Computed values

A neutral Co vacancy in Mg2Co3Ga (R-3m) (24-atom cell, from the pure elements) was studied in PET-OMat-S (machine-learned potential), where its defect formation energy equals 1.09 eV.

Within HSE06 + spin-orbit coupling, p-type conduction in SO₃ (P2₁/c, no. 14) is found to have a S (600 K, doping 1e+18 cm⁻³) of 780 μV K⁻¹, a S (600 K, doping 1e+19 cm⁻³) of 581 μV K⁻¹, a S (600 K, doping 1e+20 cm⁻³) of 384 μV K⁻¹ and a S (600 K, doping 1e+21 cm⁻³) of 194 μV K⁻¹.

N on As's site in MgAs2 (I4122) (in the growth that favours it most) was studied in r2SCAN with HSE06 band edges, where its formation energy (EF = Eg/2) equals 2.21 eV.

Within r2SCAN+rVV10, CuC₄ONH₇Cl (C2/m, no. 12) is found to have an average on-site force constant of N of 663 N/m, an average on-site force constant of H of 228 N/m, an average on-site force constant of Cu of 156 N/m, an average on-site force constant of C of 797 N/m, an average on-site force constant of O of 589 N/m and an average on-site force constant of Cl of 65 N/m.

A neutral aluminum antisite on the gallium site (AlGa) in In₃Ga₂AlAs₆ (indium gallium aluminum arsenide) (Pmm2, no. 25) (vs. pure elements, 24 atoms/cell) was studied in SevenNet-0 (machine-learned potential), where its defect formation energy equals -0.36 eV.

Within r²SCAN, a La₃Sn₇ contact to SiGe(001) is found to have a γ_int of 0.11 J/m^2.

Within r2SCAN+rVV10 shifted to the HSE06 gap, Li2SrSnSe4 (I-42m) is found to have a real part of the refractive index at 589 nm with the electric field perpendicular to c of 2.55 and a real part of the refractive index for E ∥ c at 589 nm of 2.46.

Hf₃Mn₃Ge₂Si (P6̄2m, no. 189) was studied in r²SCAN, where its C11 equals 240 GPa, its C12 equals 68.4 GPa, its C13 equals 94.4 GPa, its C33 equals 227 GPa and its C44 equals 112 GPa.

Within MACE-MPA-0 (machine-learned potential), Cs₂TeN₂ (R3̄m, no. 166) (remark: without LO-TO splitting) is found to have an ω_max(Γ) of 2153 cm-1.

Within r²SCAN, HfTi₂Fe intermetallic (Immm, no. 71) is found to have a softest optical mode frequency at q = 0 (negative if unstable) of 98.96 cm-1.

A neutral aluminum vacancy (VAl) (site 4 of 5) in Ti₄CuAl₅ intermetallic (P3m1, no. 156) (vs. pure elements, 40 atoms/cell) was studied in MACE-MPA-0 (machine-learned potential), where its defect formation energy equals 1.81 eV.

Within r2SCAN+rVV10, RbSCl₃ (P1̄, no. 2) is found to have a dNN(S–Cl) of 2.07 Å and a dNN(Rb–Cl) of 3.19 Å.

Within r²SCAN, Y₂AgS (yttrium silver sulfide) (Cmcm, no. 63) is found to have an average Bader volume per Y atom of 16.8 Å3, an average Bader volume per Ag atom of 30.7 Å3 and an average Bader volume per S atom of 28.1 Å3.

Ru₃Ir intermetallic (P6₃/mmc, no. 194) was studied in r²SCAN, where its average Bader volume per Ru atom equals 13.1 Å3 and its average Bader volume per Ir atom equals 15.3 Å3.

Within r²SCAN, La4RuPd2 (C2/m) is found to have a bulk modulus B of 50 GPa.

Within r²SCAN, CaAl₉Sn₅ intermetallic (P3, no. 143) is found to have a magnetization M of 0.00 Bohr magnetons per atom.

A ruthenium vacancy (VRu) in orthorhombic Ru₂Ge₃ (4c site at fractional coordinates (0, 0.04, 0.25), growth optimized for forming this defect) was studied in r2SCAN with HSE06 band edges, where its defect formation energy ΔHD,q (q = -2, EF = EV) equals 2.50 eV.

the interface between Pd(111) and Si₂N₂O(110) was studied in r2SCAN+rVV10 (remark: this method failed its lab check), where its work of separation equals 1.95 J/m^2, its work of adhesion (lesser of the work of separation and twice the metal surface energy) equals 1.95 J/m^2 and its Young–Dupré contact angle equals 88 °.

CdI2-type GeI₂(101̄0) (I-terminated, with Ge beneath, from the bulk band edges) was studied in r2SCAN+rVV10, where its E_vac − E_VBM equals 5.94 eV.

rutile WO₂ (+0.5% isotropic strain within the (100) plane) was studied in HSEsol+SOC, where its theoretical VBM–CBM gap equals 0.00 eV.

Within r²SCAN, a-Ni-Ir-Al-P (28 at.% Ir, 20 at.% Al and 16 at.% P, balance Ni) (remark: a learned potential made the glass; this method failed its lab check) is found to have a thermal conductivity (electron + phonon) at 100 K of 1.69 W/m-K, a thermal conductivity (electron + phonon) at 150 K of 2.40 W/m-K, a thermal conductivity (electron + phonon) at 200 K of 3.08 W/m-K, a thermal conductivity (electron + phonon) at 250 K of 3.76 W/m-K, a thermal conductivity (electron + phonon) at 400 K of 5.77 W/m-K and a thermal conductivity (electron + phonon) at 500 K of 7.12 W/m-K.

La₄Cu₆MnS₁₀ (lanthanum copper manganese sulfide) (P1̄, no. 2) was studied in vdW-DF2, where its mean atomic volume equals 21.7 Å^3/atom. In experiments on La4Cu6MnS10 (P-1), the volume is 19.36 Å³/atom (diffraction).

Within SevenNet-l3i5 (machine-learned potential), BaO₄IBr (Aea2, no. 41) (remark: doubtful: the cell is unstable against strain in DFT) is found to have a VRH shear modulus G of 8.84 GPa, a VRH Young's modulus of 22.91 GPa, a ν_VRH of 0.296, a polycrystalline longitudinal sound velocity of 2.700 km/s, a transverse acoustic velocity vT in polycrystalline form of 1.454 km/s and an elastic-constant Debye temperature TD of 169.6 K.

Within GGA-PBEsol, Ag₂Ni₃In intermetallic (R3̄m, no. 166) (at the lattice parameters of Mg₂Ni₃In) is found to have an ab-plane electron-phonon resistivity at 300 K of 25.63 μΩ cm, a ρph(300 K) along c of 21.04 μΩ cm, an EPC constant λ of 0.300 and an electron mean free path at 300 K of 5.307 nm.

YCl4 (C2/m) was studied in r2SCAN + spin-orbit coupling, where its spin splitting of the valence band equals 0.00 meV, its valence-band spin-splitting constant equals 0.00 eV Å, its SOC-induced conduction-band spin splitting equals 0.00 meV and its conduction band spin splitting parameter αc equals 0.00 eV Å.

ZnAlPS (Pmn2₁, no. 31) was studied in r²SCAN, where its mean atomic volume equals 20.1 Å^3/atom.

Within r²SCAN, the (110) surface of Li₅MgIn₂ intermetallic (I4/mmm, no. 139) is found to have a surface energy σ of 0.68 J/m^2.

ThFe₃Ni₂ intermetallic (P6/mmm, no. 191) was studied in r²SCAN, where its largest site-resolved magnetic moment equals 2.74 μB, its magnetic polarization J equals 1.06 T, its magnitude of the spin polarisation P at the Fermi energy equals 66 % and its FM stabilisation energy against the most favourable competing order equals 8 meV per magnetic atom.

Within r2SCAN+rVV10, MgIn₂Br₃Cl (Immm, no. 71) is found to have a heat of formation of -1.20 eV per atom.

Hf₂Pd₂Au intermetallic (Cmcm, no. 63) was studied in r²SCAN, where its mean atomic volume equals 17.9 Å^3/atom.

Within PBEsol+DMFT, ZrRuCoGe (P42/mmc) is found to have a maximum PM-phase persistent d-shell moment of 0.628 μB, a largest unscreened (instantaneous) d-shell local moment of 1.482 μB and a quasiparticle mass enhancement of 2.015.

La₃RhGa₃Sn₂ intermetallic (P6̄2m, no. 189) was studied in r²SCAN, where its DOS(EF) equals 0.42 per eV per atom.